DFT results

* MoCu3 (P4/mmm): r2SCAN phonon-limited resistivity at 300 K 9.5 μΩ cm
* OsBr2Cl2 (Cmmm, No. 65): r²SCAN+rVV10 mean electron effective mass 2.90 m_e
* Mn3CoPt12 (P4/mmm, No. 123): r2SCAN bulk modulus 232 GPa
* perovskite TlCrO3: r²SCAN+U mean spins with what they induce (Cr) 3 μB
* Fe15O16 (C2/m, No. 12): r²SCAN+U (remark: has imaginary modes) most imaginary phonon frequency -409 cm-1, highest phonon frequency 684 cm-1, highest longitudinal phonon frequency at gamma 676 cm-1
* Zr4CuC2N (R-3m, No. 166), neutral Cu vacancy, periodic cell with 32 atoms: BEEF-vdW density of states within about 0.4 eV of the Fermi level 0.559 states/eV per atom
* Ta5Mo4 (I4/mmm): r2SCAN shear modulus 83.0 GPa, Young's modulus 223 GPa, Poisson ratio 0.34, density 14.1 g/cm³, hydrostatic bulk modulus 233 GPa, universal anisotropy index 0.33
* Ag2Sc2SnS6 (C2/m): HSE06 computed band gap 1.53 eV
* Ba7Mn(BO3)6 (R-3, No. 148): r²SCAN+U other spins edge below the valence band top 0.02 eV, other spins edge above the conduction band bottom 1.19 eV
* Tb2MnGa6 (Fm-3m, No. 225): r2SCAN shear modulus 45.6 GPa, Young's modulus 116 GPa, Poisson ratio 0.27, density 7.92 g/cm³, hydrostatic bulk modulus 84.2 GPa, universal anisotropy index 0.94
* Ga2Al2As3Sb (C2, No. 5), -1% (001) biaxial strain: r2SCAN (remark: without LO-TO splitting) highest zone-center phonon frequency 361 cm-1
* Bi2Mg2Te5 (P-3m1): r²SCAN+rVV10 formation energy -0.59 eV/atom
* C15H14N2O2 (Pc): r²SCAN+rVV10 computed band gap 2.17 eV
* ErCo2B2 (I4/mmm): r2SCAN resistivity at 300 K (a) 15 μΩ cm, resistivity at 300 K (c) 9.6 μΩ cm
* CaNbB4 (P6/mmm, No. 191): r²SCAN-L formation energy -0.56 eV/atom
* Ca2V2O7 (P-1): GW (G0W0 from r²SCAN) computed band gap 5.17 eV; vs observed: band gap = 2.67 eV (powder, UV-visible absorption edge)